Task: estimate the DFT (PBEsol) result for a S-on-Se substitution (site 1 of 3) in a sheet of gallium selenide (1 of 18 replaced).
Answer: EA 3.65 eV

Task: estimate the r2SCAN meta-GGA result for a (001) slab of lanthanum platinum borocarbide (I4/mmm) (B termination above 2 Pt).
Answer: WF 5.26 eV

Task: estimate the AM05 result for RuNiCuAl2 (I4mm) (remark: doubtful: it includes the strain energy of another functional's geometry).
Answer: heat of formation -0.48 eV/atom

Task: estimate the DFT (PBEsol) result for lead dioxide (Pnma).
Answer: density of states within about 0.4 eV of the Fermi energy 0.579 states/eV per atom

Task: estimate the DFT (PBEsol) result for MnWP2 (P63/mmc).
Answer: bulk modulus B 210 GPa

Task: estimate the r2SCAN+rVV10 result for In2GaF5 (I4mm).
Answer: electron effective mass in the ab plane 0.46 m₀ and electron effective mass along c 1.6 m₀

Task: estimate the r2SCAN meta-GGA result for CaMg4Cu (Pmma).
Answer: cell volume per atom 23.1 A^3/atom

Task: estimate the r2SCAN meta-GGA result for ScTaFeRu (F-43m).
Answer: calculated electronic band gap 0.00 eV

Q: What does r2SCAN+rVV10 give for RuHCl6 (C2/m)?
A: The Néel point is 82 K, the mean-field critical temperature is 113 K, the Weiss temperature θW is -133 K, the bandwidth of the spin-wave dispersion is 20 meV, the maximum spin-wave velocity is 13 km s⁻¹ and the slowest spin-wave velocity vsw is 7.6 km s⁻¹.

Task: estimate the r2SCAN meta-GGA result for Ba2Ir2Al3 (C2/m).
Answer: density of states at the Fermi level with spin-orbit coupling 0.50 per eV per atom

Task: estimate the r2SCAN meta-GGA result for a Cd-on-Mg substitution in MgIn7 (Fm-3m) (1 of 4 replaced) (remark: doubtful).
Answer: density of states within about 0.4 eV of the Fermi energy 0.491 states/eV per atom

Task: estimate the r2SCAN+U shifted to the HSE06 gap result for Ho2NiB4O10 (P21/c).
Answer: refractive index n along [010] at λ = 589 nm 1.82, n(589 nm) at 42° from c 1.83 and RI at 589 nm (vibration direction 43° from a) 1.86

Task: estimate the BEEF-vdW result for MgSnS2 (P3m1).
Answer: frequency of the lowest Γ-point optical mode (negative values denote imaginary frequencies) 59.72 cm^-1

Task: estimate the r2SCAN+rVV10 shifted to the HSE06 gap result for Tl2HfI2Br4 (C2/m).
Answer: n∞ 2.20, high-frequency dielectric constant 4.85, refractive index at 589 nm 2.32, birefringence in the long-wavelength limit 0.017, birefringence (λ = 589 nm) 0.021 and Vd 14

Task: estimate the r2SCAN meta-GGA result for YHg2 (P6/mmm).
Answer: d(log moment)/d(log volume) -0.14 and hydrostatic bulk modulus 70.4 GPa

Q: What does r2SCAN meta-GGA give for KNb3O6(SeO3)2 (Pbcm)?
A: The Bader volume averaged over K sites is 20.1 Å³, the Bader volume averaged over Nb sites is 9.3 Å³, the Bader volume averaged over Se sites is 15.0 Å³ and the Bader volume averaged over O sites is 14.9 Å³.

Task: estimate the r2SCAN+rVV10 with HSE06 band edges result for a WC-type ZrTe(10-10)/cubic CaO(100) stack (remark: this method failed a lab check: a barrier's change between two metals on one substrate).
Answer: electron Schottky barrier 4.27 eV and hole Schottky barrier 1.04 eV

Q: What does r2SCAN meta-GGA give for CoGaAl (Pnma)?
A: The heat of formation is -0.26 eV/atom.

Task: estimate the HISS result for Pd2PtSn (P4/mmm) (ε_biax = -1.5% in the (001) plane).
Answer: cell volume per atom 15.7 A^3/atom

Task: estimate the r2SCAN meta-GGA result for Rb2ScInO4 (P-3m1).
Answer: energy above the convex hull 4 meV/atom, cohesive energy 4.74 eV/atom and D_calc 5.44 g/cm3

Task: estimate the r2SCAN meta-GGA result for GdCu2O4 (I41/a).
Answer: cell volume per atom 11.1 A^3/atom

Task: estimate the PET-OMat-S (machine-learned potential) result for R-niobium pentoxide (uniaxial strain ∥ [001]: -3%).
Answer: cell volume per atom 14.4 A^3/atom
In the lab, unstrained Nb2O5 (C2/m) shows a volume of 14.64 Å³/atom (diffraction).

Q: What does r2SCAN+rVV10 with HSE06 band edges give for P63/mmc Re(10-11) on R-3m RbLaO2(10-14), fit 2 (remark: this method failed a lab check: a barrier's change between two metals on one substrate)?
A: The electron Schottky barrier is 1.34 eV and the hole Schottky barrier is 3.40 eV.

Task: estimate the r2SCAN+rVV10 result for C24H30Cl2N2O6 (P-1).
Answer: heat of formation -0.32 eV/atom